Calculated properties

Within r2SCAN, Ca5Pd2 (space group C2/c) is found to have a Fermi velocity of 3.76 10⁵ m/s.

SrNiGa3 (space group #63) was studied in r2SCAN, where its enthalpy of formation equals -0.47 eV per atom.

Mn2Co2As3S (space group #6) was studied in PBE, where its crystallographic density D_x equals 7.47 g/cm³, its formation energy with respect to competing phases equals 104 meV per atom, its cohesive energy per atom equals 3.99 eV per atom and its total DOS at the Fermi energy equals 0.57 per eV per atom.

AgAuF4 (space group C2/m) was studied in r2SCAN, where its lowest direct bandgap of the r²SCAN bands used as model input equals 1.54 eV.

NaLaBe4N4 (space group #140) was studied in r2SCAN+rVV10, where its crystallographic density D_x equals 3.76 g/cm³, its formation energy with respect to competing phases equals -8 meV per atom and its cohesive energy per atom equals 5.20 eV per atom.

Li5TlS4 (space group #166) was studied in r2SCAN, where its theoretical minimum direct band gap equals 0.77 eV.

UPdSn (space group #186) was studied in r2SCAN, where its crystallographic density D_x equals 11.15 g/cm³, its formation energy with respect to competing phases equals -63 meV per atom, its cohesive energy per atom equals 4.82 eV per atom and its total DOS at the Fermi energy equals 0.45 per eV per atom.

Within r2SCAN, of the electrons alone, TlIClF (space group P21/m) is found to have an optical birefringence of 0.470 and a refractive index of 2.041.

Within PBEsol, hcp Cd (-0.8% uniaxial strain along [0001]) (remark: doubtful; without LO-TO splitting) is found to have a highest-frequency Γ mode without LO–TO splitting of 97 1/cm.

Within PBEsol+DMFT at 300 K, MgMnVTe3 (space group #188) (double counting: following, kelvin: 300) is found to have a magnetic-ion character at the poorer band edge in DMFT, set to 0 if gapless or if a wide band determines the gap of 27 %.

Within r2SCAN, LiFe6PdN2 (space group #67) is found to have an enthalpy of formation of -0.17 eV per atom.

Within r2SCAN+rVV10, ordered Na0.5Li0.5Bi (space group #225) is found to have an enthalpy of formation of -0.33 eV per atom.

SrRhH3 (space group Pm-3m) was studied in isotropic Eliashberg theory in r2SCAN, where its T_c (iso. Eliashberg, r2SCAN) equals 0.0 K.

Within r2SCAN+rVV10, Rb2LiLaBr6 (space group #225) is found to have a magnetic moment per atom of 0.00 μB/atom.

Within r2SCAN, RaCaPb2F8 (space group #119) is found to have a high-frequency dielectric constant ε_∞ of 2.73, a lowest optical phonon frequency of 56 1/cm and a highest vibrational frequency of 361 1/cm.

As measured, Ta2O5 (phase not stated) has a density of 8.2 g/cm³ (printed as specific gravity). As measured, Ta2O5 (rhombic) has a cohesive energy of 7.1745 eV per atom (0 K). Within r2SCAN, Ta2O5 (space group #47) is found to have a crystallographic density D_x of 7.50 g/cm³, a formation energy with respect to competing phases of 114 meV per atom and a cohesive energy per atom of 7.28 eV per atom.

Within PBEsol, Li2MgCl4 (space group #36) is found to have an algebraically smallest principal piezoelectric strain constant under a polar-axis field of -16.0 pC/N, a largest squared coupling factor of the thickness-shear mode of 17.2 %, a maximum e31,f of 0.31 C/m² and a highest thin-film figure of merit for energy harvesting (e31,f²/ε) of 2.0 GPa.

Experiment gives unstrained Pt3In (Pm-3m) a volume of 15.86 Å³/atom (diffraction). Within r2SCAN, L12 Pt3In (space group #221) (-0.5% biaxial strain in the (001) plane) is found to have a mean atomic volume of 16.1 Å3/atom.

ZnFe2O4 (space group P4122) was studied in r2SCAN+U, where its magnetic moment per atom equals 0.00 μB/atom.

RbBeSb (space group #12) was studied in HSE06, where its enthalpy of formation equals -0.30 eV per atom.

SnS doped with sodium (10^19.46 cm⁻³) and lead (10^19.4 cm⁻³) at a growth temperature of 200 °C and an anion share of 1 was studied in VASP (PBEsol with hybrid band edges), where its decimal logarithm of the hole number density per cubic centimetre equals 19.46, its acceptor ionisation energy equals 0.00140 eV, its log10 of the solubility limit in cm⁻³ equals 19.28 and its chemical-potential supersaturation equals 0.0381 eV.

Within PET-OMAD-S (machine-learned potential), Ca3Ag (space group #221) (remark: doubtful: the cell and its end members may not have kept one structure) is found to have a ΔH_mix from the Fm-3m end members Ca and Ag of -17.64 meV per atom.

Within PBEsol, Ti3HgH3 (space group Pm-3n) is found to have a magnetic moment per atom of 0.00 μB/atom.

Within r2SCAN, KHBr4 (space group Cm) is found to have an enthalpy of formation of -0.75 eV per atom.